Calculated properties

iron cobalt nickel silicide (Fe5Co9NiSi5) (space group Pmn21) | r2SCAN | volume per atom: 11.0 A^3/atom
Ti2AlC (space group R-3m) | LDA | volume per atom: 13.3 A^3/atom
AsMo5Si2 (space group Fmmm) | r2SCAN | volume per atom: 14.5 A^3/atom
TbFeO3 (space group Pnma) | r2SCAN+U | volume per atom: 11.3 A^3/atom [expt.: volume 11.39 Å³/atom (diffraction)]
AuNiIn intermetallic (space group F-43m) | LDA | volume per atom: 18.3 A^3/atom
Br8Fe7O18Sb10 (space group P-1) | r2SCAN+U+rVV10 | volume per atom: 18.8 A^3/atom [expt.: volume 18.91 Å³/atom (293 K, diffraction)]
AsBGaSb (space group Pmm2), 6 GPa | PBEsol | volume per atom: 19.0 A^3/atom
ordered CaSe0.5S0.5 (space group R3m) | r2SCAN+rVV10 | volume per atom: 24.4 A^3/atom
magnesium vanadium oxide (Mg8V5O16) (space group P1) | r2SCAN | volume per atom: 10.1 A^3/atom
tantalum vanadium oxide (Ta2V4O9) (space group P-1) | r2SCAN+U | volume per atom: 11.5 A^3/atom
strontium lanthanum tin oxide (SrLa2SnO6) (space group R3), R3 atomic arrangement with 62% mixed pairs | PBEsol (remark: doubtful: a label or description may not fit the structure that was computed) | volume per atom: 15.6 A^3/atom
HfCu4Zn intermetallic (space group F-43m), uniaxial strain ε = -0.5% along [110] | r2SCAN | volume per atom: 13.3 A^3/atom
AgAlAsFO4 (space group C2/c) | r2SCAN+rVV10 | volume per atom: 11.3 A^3/atom
AlCrFeScTe6 (space group Cm) | r2SCAN+rVV10 | volume per atom: 28.9 A^3/atom
Ag4Sn intermetallic (space group R-3m) | HSE06 | volume per atom: 19.4 A^3/atom
Ta2VCo2Mo intermetallic (space group C2/m) | r2SCAN | volume per atom: 14.1 A^3/atom
Ca2Cu4In3 intermetallic (space group Cmce) | r2SCAN | volume per atom: 19.7 A^3/atom
titanium niobium carbide (Ti4NbC4) (space group I4/m) | r2SCAN | volume per atom: 11.5 A^3/atom
calcium manganese tin oxide (CaMn2SnO6) (space group R3) | r2SCAN+U | volume per atom: 11.6 A^3/atom
barium nitride (BaN2) (space group C2/c) | r2SCAN | volume per atom: 18.6 A^3/atom [expt.: volume 18.39 Å³/atom (295 K, diffraction)]
Fe2P-type GePt2 | r2SCANh | volume per atom: 15.3 A^3/atom
beta-Al2O5Ti, uniaxial strain ε = -1% along [001] | rigid-ion Morse (force field) (remark: doubtful: it relaxed to a cell whose proportions differ from the given one's by over 8%) | volume per atom: 10.2 A^3/atom
magnesium arsenide (MgAs2) (space group I4122) | SevenNet-0 (machine-learned potential) | volume per atom: 24.8 A^3/atom
Rh2NbIn intermetallic (space group I4/mmm) | r2SCAN+rVV10 | volume per atom: 15.9 A^3/atom
Ti4Mo3 intermetallic (space group Cm), 10 GPa | HSE06 | volume per atom: 15.2 A^3/atom
rubidium calcium magnesium antimonide (Rb2CaMgSb2) (space group P-4m2) | vdW-DF3-opt2 | volume per atom: 36.2 A^3/atom
Cu4Ni intermetallic (space group C2/m) | SevenNet-l3i5 (machine-learned potential) | volume per atom: 11.6 A^3/atom
Ni5Al3 (space group Cmmm), +2% biaxial strain in the (010) plane | PBEsol | volume per atom: 11.5 A^3/atom
rubidium potassium lead fluoride (RbKPb2F6) (space group Amm2) | r2SCAN | volume per atom: 20.7 A^3/atom
Mg2PdAl intermetallic (space group P63/mmc) | r2SCAN | volume per atom: 18.0 A^3/atom
nickel chromium tin oxide (NiCr2SnO6) (space group R3), biaxial ε∥ = -1.5%, (11-20) plane | PBEsol | volume per atom: 10.0 A^3/atom
Eu2NiCuAs2 (space group P-6m2) | HSE06 | volume per atom: 21.4 A^3/atom